compound; space group; system; theory; remark; result; expt.
BaCa2PSb; P4mm; T = 300 K; r2SCAN+rVV10; -; "median free path (heat carriers) 19 nm; median speed (heat carriers) 1.9 km/s; median lifetime (heat carriers) 9.9 ps"; -
Hf3SSe; P4/nmm; -; r2SCAN+D4; -; "shear modulus 52 GPa; Young's modulus 126 GPa"; -
NiPdSb2; P-3m1; (11-20) slab, NSP calculation; r2SCAN+rVV10; -; work function 4.79 eV; -
CSi; -; Zn diffusing interstitially, 4H, q = +2; DFT-r2SCAN; this method missed its lab check; migration barrier (within the (0 0 1) plane) 1.33 eV; -
CuNi3; Cmmm; -; DFT-r2SCAN; -; states at the Fermi level 0.97 per eV per atom; -
Ba5SrS6; C2/m; -; DFT-HSE06; -; calculated band gap 3.15 eV; -
PtSiZr; P-62m; -; DFT-r2SCAN; -; volume 16.4 Å³ per atom; PtSiZr (Pnma): volume 16.17 Å³/atom (295 K, diffraction)
β-oxalic acid (C2H2O4); -; under an applied pressure of 2 GPa; r2SCAN+D3(BJ); -; lowest optical phonon at the zone centre (negative if imaginary) 96.32 cm⁻¹; -